Simulation summary

NbCoGa2 in P4/mmm, #123, -2% uniaxial strain along [100] | PBEsol+DMFT | electronic heat capacity coefficient γ: 10.196 mJ/(mol K²)
V11W2 in R-3m, #166 | DFT-r2SCAN | energy above hull: 56 meV/atom | cohesive energy: 5.16 eV/atom | states at Fermi level: 0.59 per eV per atom | unenhanced Sommerfeld coefficient: 17.9 mJ/(mol K²) | density: 8.46 g/cm³ | formation energy with spin-orbit coupling: 0.026 eV/atom
FeTi4S8 in C2/m, #12 | DFT-r2SCAN | energy above hull: 0.0 meV/atom | cohesive energy: 5.04 eV/atom | states at Fermi level: 0.44 per eV per atom | unenhanced Sommerfeld coefficient: 13.5 mJ/(mol K²) | density: 3.57 g/cm³
Sr4In5Sn6 in Cmc21 | DFT-r2SCAN | energy above hull: 24 meV/atom | cohesive energy: 3.07 eV/atom | states at Fermi level: 0.26 per eV per atom | unenhanced Sommerfeld coefficient: 9.2 mJ/(mol K²) | density: 5.75 g/cm³ | formation energy with spin-orbit coupling: -0.488 eV/atom
V3SnSe8 in P-3m1 | PBEsol+DMFT | electronic heat capacity coefficient γ: 44.65 mJ/(mol K²)
Sc4PdAg2Al in R-3m, #166 | DFT-r2SCAN | energy above hull: 7 meV/atom | cohesive energy: 4.18 eV/atom | states at Fermi level: 0.73 per eV per atom | unenhanced Sommerfeld coefficient: 13.76 mJ/(mol K²) | density: 5.68 g/cm³
Mg14NbSb in Amm2, #38 | DFT-r2SCAN | energy above hull: 113 meV/atom | cohesive energy: 2.03 eV/atom | states at Fermi level: 0.40 per eV per atom | unenhanced Sommerfeld coefficient: 15.0 mJ/(mol K²) | density: 2.62 g/cm³ | formation energy with spin-orbit coupling: 0.029 eV/atom
dialuminium titanium pentaoxide (Al2TiO5) in C2/c, #15 | a learned potential, harmonic, at constant volume, without any electrons' part, on a structure that the potential relaxed and DFT didn't | harmonic heat capacity at 298 K by a learned potential: 133.6 J/(mol K) [experimental value: Al2TiO5 (Cmcm): heat capacity = 136.4 J/(mol K) (298 K)]
VMoIr6 in Fm-3m, #225 | DFT-PBEsol | mean linear thermal expansion coefficient at 300 K: 6.529 10⁻⁶/K | mean Grüneisen parameter at 300 K: 2.485 | heat capacity at constant pressure at 300 K: 196.16 J/(mol K) | entropy at 298.15 K: 266.72 J/(mol K)
Hf2SnB in R-3m | DFT-r2SCAN | energy above hull: 110 meV/atom | cohesive energy: 6.14 eV/atom | states at Fermi level: 0.24 per eV per atom | unenhanced Sommerfeld coefficient: 2.24 mJ/(mol K²) | density: 10.8 g/cm³ | formation energy with spin-orbit coupling: -0.602 eV/atom
CaNiMoO4(O2) in P-1 | PET-OMat, harmonic, on a structure that the potential relaxed and DFT didn't | ratio of the lowest phonon gap's upper edge to its lower (1 if there is no gap) by a learned potential: 1.03 | zero-point energy by a learned potential: 66.1 meV per atom | vibrational entropy at 298 K by a learned potential: 185.4 J/(mol K)
La2ZrPt3Ge4 in P-4m2, #115 | DFT-r2SCAN | energy above hull: 71 meV/atom | cohesive energy: 5.64 eV/atom | states at Fermi level: 0.40 per eV per atom | unenhanced Sommerfeld coefficient: 9.4 mJ/(mol K²) | density: 10.14 g/cm³ | formation energy with spin-orbit coupling: -1.022 eV/atom
NiSc in Pm-3m, #221 | PBEsol+DMFT | electronic heat capacity coefficient γ: 3.670 mJ/(mol K²)
amorphous tin silicon zinc oxide (Sn0.7Si0.16Zn0.14O1.86) | r2SCAN+rVV10 (remark: a learned potential made the glass) | vibrational entropy at 300 K: 2.30 k_B per atom | zero-point energy: 73.7 meV/atom
FeGaSbO6 in C2/c, #15 | r2SCAN+U | isochoric heat capacity (50 K): 19.8 J/(mol K) | isochoric heat capacity (100 K): 61.2 J/(mol K) | isochoric heat capacity (200 K): 130.5 J/(mol K) | isochoric heat capacity (298 K): 168.3 J/(mol K) | isochoric heat capacity (600 K): 207.0 J/(mol K) | isochoric heat capacity (1000 K): 217.8 J/(mol K)
Y6In2O in Fm-3m, #225 | DFT-r2SCAN | lowest optical phonon at the zone centre (negative if imaginary): 57.58 cm⁻¹ | mean linear thermal expansion coefficient at 300 K: 11.78 10⁻⁶/K | mean Grüneisen parameter at 300 K: 1.415 | heat capacity at constant pressure at 300 K: 224.37 J/(mol K) | entropy at 298.15 K: 357.30 J/(mol K)
BaCu2Sb2 in I4/mmm, #139 | DFT-r2SCAN | energy above hull: 9 meV/atom | cohesive energy: 3.52 eV/atom | states at Fermi level: 0.23 per eV per atom | unenhanced Sommerfeld coefficient: 2.75 mJ/(mol K²) | density: 7.10 g/cm³ | formation energy with spin-orbit coupling: -0.540 eV/atom
MgIn6Sn5 in Cmmm, #65 | DFT-r2SCAN | energy above hull: 113 meV/atom | cohesive energy: 2.62 eV/atom | states at Fermi level: 0.45 per eV per atom | unenhanced Sommerfeld coefficient: 12.7 mJ/(mol K²) | density: 6.90 g/cm³ | formation energy with spin-orbit coupling: 0.082 eV/atom
Ta5Al4 in P63/mcm | DFT-r2SCAN | energy above hull: 78 meV/atom | cohesive energy: 6.26 eV/atom | states at Fermi level: 0.33 per eV per atom | unenhanced Sommerfeld coefficient: 7.02 mJ/(mol K²) | density: 11.21 g/cm³ | formation energy with spin-orbit coupling: -0.252 eV/atom
niobium digermanide (NbGe2) in Fddd, #70 | PBEsol+DMFT | electronic heat capacity coefficient γ: 2.853 mJ/(mol K²) [experimental value: NbGe2 (P6222): Sommerfeld coefficient = 7.35 mJ/(mol K²) (by heat capacity, on a single crystal)]
NiCu14Sn in Amm2 | DFT-r2SCAN | energy above hull: 51 meV/atom | cohesive energy: 3.88 eV/atom | states at Fermi level: 0.32 per eV per atom | unenhanced Sommerfeld coefficient: 12.2 mJ/(mol K²) | density: 9.23 g/cm³ | formation energy with spin-orbit coupling: 0.024 eV/atom
Ti3AuN in Pm-3m, #221, +3% biaxial strain in the (001) plane, other dimensions held | PBEsol+DMFT | electronic heat capacity coefficient γ: 23.060 mJ/(mol K²)
Co2Sb3 in R-3c | PBEsol+DMFT | electronic heat capacity coefficient γ: 14.265 mJ/(mol K²)
YCo4Si2 in P42/mnm | DFT-r2SCAN | energy above hull: 122 meV/atom | cohesive energy: 5.04 eV/atom | states at Fermi level: 0.68 per eV per atom | unenhanced Sommerfeld coefficient: 11.27 mJ/(mol K²) | density: 6.77 g/cm³